First-principles data

At the r2SCAN level, Ca3HgTl in Pmc21 shows a formation energy of -0.5 eV/atom.
At the anisotropic Eliashberg theory in r2SCAN level, AuTl$_{2}$ in I4/mcm shows a superconducting temperature by anisotropic Eliashberg theory in r2SCAN of 2.7 K. In the lab, it shows a superconducting temperature of 4.2 K (C16).
At the PBE+SOC level, α-hafnium metal shows a calculated band gap of 0.0 eV. Experimentally, it has a band gap of 0 eV (a metal, no gap).
At the HSEsol level, SnMgO2 in P4/nmm shows a calculated band gap of 2.9 eV.